When H (space group I4/mmm) (at 3 GPa) is calculated with rVV10, the softest optical mode frequency at q = 0 (negative if unstable) is 246.3 cm⁻¹.
We ran r2SCAN shifted to the HSE06 gap on Tb2Sn2O7 (space group Fd-3m, no. 227) and found that its absorption threshold for vertical transitions at α = 10 μm⁻¹ is 5.76 eV, its α at 589 nm (direct transitions only) is 0.00 per μm and its maximum theoretical PV efficiency for a 0.5-micrometer-thick absorber (direct absorption only) is 0.0 %.
When AgBi2S3F (space group P21/m, no. 11) is calculated with r2SCAN, the computed energy gap is 0.99 eV.
When CaSnWO6 (space group P312, no. 149) is calculated with r2SCAN, the total magnetic moment per atom is 0.00 μ_B/atom.
We ran r2SCAN on Na2UNpN4 (space group P2/m, no. 10) and found that its n(Np 5f) per atom summed over filled states is 3.8, its occupied Np 5f band center relative to the valence band maximum is -1.46 eV, its n(N 2p) per atom summed over filled states is 3.8 and its occupied N 2p band center relative to the valence band maximum is -3.10 eV.
We ran HSE06+SOC on electrons in the conduction band of PbTeO3 (space group P41, no. 76) and found that its (S²σ/τ)_max at T = 300 K is 9.8 ×10¹⁰ W/(m K² s), its (S²σ/τ)_max at T = 600 K is 25 ×10¹⁰ W/(m K² s) and its (S²σ/τ)_max at T = 900 K is 38 ×10¹⁰ W/(m K² s).
When Cu3(TeO3)Cl3 (space group P-1, no. 2) is calculated with r2SCAN, the C11 is 80.1 GPa, the C12 is 29.6 GPa, the C13 is 18.8 GPa, the C22 is 77.4 GPa, the C23 is 22.2 GPa and the C33 is 64.0 GPa.
We ran an optimally tuned hybrid (PBE-based) on phenacite-type Ge3N4 and found that its short-range HFX fraction α_SR (tuned) is 21.6 % and its spread of the Wannier function used for tuning is 1.30 Å².
When SrAg2SnS4 (space group I222, no. 23) is calculated with r2SCAN+SOC (remark: The undoped crystal's own electrons and holes change the coefficient by 10 μV/K or more up to 10¹⁸ per cm³ at 600 K and up to 10¹⁹ at 900 K, and the second set's often at heavier doping and lower temperature too. Those values hang on the gap, and on giving electrons and holes the same relaxation time. r2SCAN usually makes a gap too narrow. HSE06 gives these bands a gap of 1.11 eV), the undoped a-axis Seebeck coefficient at 300 K is -258 μV K⁻¹, the undoped a-axis Seebeck coefficient at 600 K is -144 μV K⁻¹, the undoped a-axis Seebeck coefficient at 900 K is -96 μV K⁻¹, the intrinsic Seebeck coefficient along the b axis at 300 K is 35 μV K⁻¹, the intrinsic Seebeck coefficient along the b axis at 600 K is 46 μV K⁻¹ and the intrinsic Seebeck coefficient along the b axis at 900 K is 62 μV K⁻¹.
We ran r2SCAN on BaSc(BO3)2 (space group C2/c, no. 15) and found that its ΔE_hull is 110 meV per atom, its cohesive energy E_c is 6.44 eV per atom and its crystallographic density D_x is 3.72 g/cm³.
When NbVC (space group P3m1, no. 156) is calculated with r2SCAN, the shear modulus μ is 81 GPa and the Young modulus is 217 GPa.
We ran r2SCAN on Mn2Mo3O8 (space group P63mc) and found that its largest local moment is 4.07 μ_B, its magnetic polarization J is 0.00 T and its min(E_non-FM) − E_FM is -20 meV per magnetic atom. As measured, it has an ordered moment of 4.2 μB (for Mn, 2 K, neutron powder diffraction).
We ran r2SCAN on MgCoRhS4 (space group Imma, no. 74) and found that its total magnetic moment per atom is 0.00 μ_B/atom.
When F-43m GaP(110) on Fd-3m Ge(110) is calculated with HSE06 (remark: this method missed its lab check), the barrier height for electrons going from Ge to GaP is 0.38 eV. In the lab, the interface of Ge with GaP shows a conduction band offset of 0.77 eV (in size, (110) face, amorphous Ge on GaP(110), photoemission).
When the Fe5Be(010) surface (space group Cmmm, no. 65) is calculated with r2SCAN, the DFT-r2SCAN adsorption energy of atomic hydrogen is -0.87 eV, the DFT-r2SCAN adsorption energy of atomic nitrogen is -2.29 eV and the r²SCAN adsorption energy difference ΔE_H* − ΔE_N* is 1.41 eV.
When inverse spinel MgGa2O4 (space group Imma, no. 74) is calculated with r2SCAN, the electron polaron coupling constant α is 1.26, the stabilisation energy of the electron polaron is 102 meV, the electron polaron mass is 0.36 mₑ, the hole polaron coupling constant (Froehlich alpha) is 3.94, the polaron binding energy E_p (holes) is 336 meV and the effective LO phonon energy ħω_LO is 80 meV.
When PdAu4Zn5 (space group P4/mmm) is calculated with r2SCAN, the volume is 15.3 Å^3/atom.
We ran r2SCAN on Ra3Pa2O7 (space group I4/mmm, no. 139) and found that its ΔE_f is -3.29 eV per atom.
We ran r2SCAN on Ca8Rh3Au2 (space group Cmmm, no. 65) and found that its bulk modulus K is 44 GPa.
When CuSnSbS4 (space group Imma, no. 74) (absolute temperature 300 K) is calculated with r2SCAN (remark: metallic, and in good metals electrons carry most of the heat; the lattice part leaves out scattering by electrons, so may be too high), the a-axis lattice thermal conductivity is 2.2 W m-1 K-1, the lattice thermal conductivity κ_l in the b direction is 2.0 W m-1 K-1 and the c-axis phonon thermal conductivity k_ph is 1.9 W m-1 K-1.
When P63/mmc Tl (10-10) on a Fm-3m Pd (100) substrate is calculated with r2SCAN+rVV10, the work of separation W_sep is 2.72 J/m2, the minimum interfacial distance is 2.70 Å and the Φ(Tl) − Φ(Pd) is -1.59 eV.
We ran r2SCAN+SOC on hole carriers in Na2ZnSi2O6 (space group Fdd2, no. 43) (remark: The holes are so heavy that they may hop rather than move in bands, which the calculation assumes) and found that its S (900 K, doping 1e+18 cm⁻³) is 882 μV K⁻¹, its S (900 K, doping 1e+19 cm⁻³) is 684 μV K⁻¹, its S (900 K, doping 1e+20 cm⁻³) is 486 μV K⁻¹ and its S (900 K, doping 1e+21 cm⁻³) is 287 μV K⁻¹.
We ran r2SCAN on Fe2HfSb (space group P63/mmc, no. 194) and found that its DOS at the Fermi level is 0.55 per eV per atom.
When AlTi4Se4S4 (space group F-43m, no. 216) is calculated with r2SCAN, the largest local moment is 0.53 μ_B, the magnetic polarization J is 0.00 T and the min(E_non-FM) − E_FM is -8 meV per magnetic atom.